Simulation summary

GaBAs$_2$ (R3m), under uniaxial strain of +1.5% in the [0001] direction / PBEsol / lowest optical phonon at the zone centre (negative if imaginary) 80.85 cm⁻¹
Tl$_2$Ni$_2$Te$_3$ (I4/mmm) / r²SCAN+rVV10 / formation energy -0.20 eV/atom
ZrWC (P3m1), with the lattice vectors of TiWC / r²SCAN / density of states within about 0.2 eV of the Fermi level 0.489 states/eV per atom / mean Fermi velocity 2.590 10⁵ m/s / Drude plasma energy (mean over directions) 2.480 eV / Drude plasma energy (in the basal plane) 2.526 eV / Drude plasma energy (along c) 2.387 eV / resistivity times mean free path, ρλ (mean over directions) 20.98 10⁻¹⁶ Ω m²
BN (boron nitride) (F$\bar{4}$3m), at a pressure of 4 GPa / PBEsol / elastic constant C44 467.3 GPa / Poisson's ratio (Hill average) 0.129 / longitudinal speed of sound in a polycrystal 16.17 km/s / transverse speed of sound in a polycrystal 10.56 km/s / elastic Debye temperature 1916 K [observed: BN (F-43m) at ambient pressure: C44 = 480 GPa; BN (cubic, F-43m) at ambient pressure: Poisson's ratio = 0.15; BN (cubic, zinc blende, F-43m) at ambient pressure: Debye temperature = 1730 K; BN (zinc blende, F-43m) at ambient pressure: transverse speed of sound = 11.2 km/s (orientational average, inelastic X-ray scattering); BN (zincblende, F-43m) at ambient pressure: longitudinal speed of sound = 16420 m/s (orientational average, from measured elastic moduli)]